Simulation summary

compound  symmetry  case  theory  remark  result  experiment
CuSc6Se3S2  C2/m  -  r2SCAN  -  permittivity at 633 nm (ε1) -1.3; permittivity at 633 nm (ε2) 8.2  -
Y5Ni2Ga  I4/mcm  -  r2SCAN  -  shear modulus 17.9 GPa; Young's modulus 49.0 GPa; Poisson ratio 0.37; density 5.54 g/cm³; hydrostatic bulk modulus 62.1 GPa; universal anisotropy index 0.75  -
Ca8AsP3I4  R-3m  Li at the Ca position, 18h site at (0.16, 0.84, 0.6), under the most favorable growth conditions for the defect  r²SCAN+rVV10 with HSE06 band edges  further charges may be stable  formation energy with Fermi level at valence band top (charge 0) 1.14 eV; formation energy with Fermi level at valence band top (charge -1) 1.72 eV  -
K4CeHo3O8  R-3m  -  r²SCAN+U  -  site moments without the 4f moments of Ho (Ce) 0.92 μB  -
SrAgSF  P4/nmm  O at the F position, growth conditions giving the lowest defect formation energy  r²SCAN with HSE06 band edges  further charges may be stable; The perfect crystal gains by a distortion that a defect or a carrier set off in another calculation, so it is probably unstable at 0 K, and these numbers are for the undistorted form  formation energy with Fermi level in mid gap 1.06 eV  -
GdAg3P2S8  C2/c  -  r2SCAN  -  nearest neighbours (P–S) 2.03 Å; nearest neighbours (Ag–S) 2.54 Å; nearest neighbours (Gd–S) 2.80 Å  -
NiCr2O4  Ima2  -  r²SCAN+U  -  rms displacement at 298 K (Ni, a) 0.068 Å; rms displacement at 298 K (Ni, b) 0.073 Å; rms displacement at 298 K (Ni, c) 0.067 Å; rms displacement at 298 K (Cr, a) 0.060 Å; rms displacement at 298 K (Cr, b) 0.060 Å; rms displacement at 298 K (Cr, c) 0.058 Å  -
Cs3KTh2S6  C2/m  -  r²SCAN+rVV10  -  energy above hull 14 meV/atom; cohesive energy 4.81 eV/atom; density 4.66 g/cm³; formation energy with spin-orbit coupling -1.937 eV/atom  -
Ti5Mo  P-1  -  r2SCAN  -  mean Bader charge (Ti) 0.33 e; mean Bader charge (Mo) -1.67 e  -
rock-salt YSe  Fm-3m  -  r2SCAN  -  highest mode slope 4.7 cm-1/GPa; highest mode Gruneisen parameter 1.93; least Gruneisen parameter of modes from 50 cm-1 1.93; bulk modulus 84 GPa  bulk modulus = 82 GPa
Zr3TaC2N2  R-3m  -  r2SCAN  -  plasma frequency 6.62 eV; rms Fermi velocity 8.34 ×10⁵ m/s; resistivity times mean free path 9.74 ×10⁻¹⁶ Ω m²; lowest plasma frequency 6.37 eV; highest plasma frequency 6.74 eV; resistivity times mean free path along best axis 9.44 ×10⁻¹⁶ Ω m²  -
BaAl2(P2O7)2  P-1  -  HSE06  -  electronic permittivity 2.49; refractive index 1.58; birefringence 0.030; reflectance below the gap 0.050; electronic polarisability 21.1 Å³ per formula unit  -
Sc3C2  R-3c  -  r2SCAN  -  bulk modulus 131 GPa  -
Li2CaGeO4  I-42m  Ni at the Li position  r²SCAN with HSE06 band edges  -  unpaired electrons (charge +1) 2; unpaired electrons (charge 0) 1; unpaired electrons (charge -1) 0.00; unpaired electrons (charge -2) 1; unpaired electrons (charge -3) 0.00  -
Se3S2  Cc  -  r²SCAN+rVV10  -  gap slope with pressure 72.9 meV/GPa; calculated gap slope with log volume -0.38 eV; calculated least direct gap slope with log volume 0.99 eV; hydrostatic bulk modulus 5.3 GPa  -
Rh3Zn  C2/m  -  r2SCAN  -  resistivity times mean free path along worst axis 13.5 ×10⁻¹⁶ Ω m²  -
ZnPt3O6  Cmmm  -  r²SCAN+rVV10  -  bulk modulus 227 GPa  -
Ca2ScTaO6  I4/m  -  PBEsol0+SOC  -  calculated smallest direct gap 5.863 eV  -
Ta3Pd3Te14  P21/m  -  r²SCAN+rVV10  -  calculated band gap 0.00 eV  band gap = 0 eV (monoclinic layered, PdTe2 chains, metallic, no gap)
HgZn2Si3As6  Fdd2  (0 1 0) slab  r2SCAN  -  surface energy 0.67 J/m2  -
MoRu3P2  Pmc21  -  r2SCAN  metallic, and in good metals electrons carry most of the heat  bulk over shear modulus 2.19; longitudinal sound speed 6.74 km/s; transverse sound speed 3.59 km/s; mean sound speed 4.01 km/s; Debye temperature 505 K; minimum lattice thermal conductivity 1.4 W/(m K)  -
hcp Zn  P63/mmc  -  optB88-vdW  -  isotropic shear modulus 34.0 GPa; isotropic Young's modulus 85.7 GPa; isotropic Poisson's ratio 0.259; elastic constant C11 175 GPa; elastic constant C12 50.7 GPa; elastic constant C13 35.7 GPa  shear modulus = 36 GPa (hcp, commercial purity), Young's modulus = 104.5 GPa (hcp), Poisson's ratio = 0.257 (hcp, polycrystal), C11 = 163.68 GPa (hcp, single crystal, 295 K, adiabatic), C12 = 34.2 GPa (single crystal, 298 K, adiabatic), C13 = 53 GPa (single crystal, 300 K)
Pt2Mo-type VNi2  Immm  (010) in-plane biaxial strain of +1.6%, no out-of-plane cell relaxation  MACE-MPA-0 (machine-learned potential)  -  lowest optical phonon at the zone centre (negative if imaginary) 140.5 cm⁻¹  -
RuGa/AlGaN2(000-1) Schottky contact  -  -  r2SCAN  -  interface energy 2.25 J/m²  -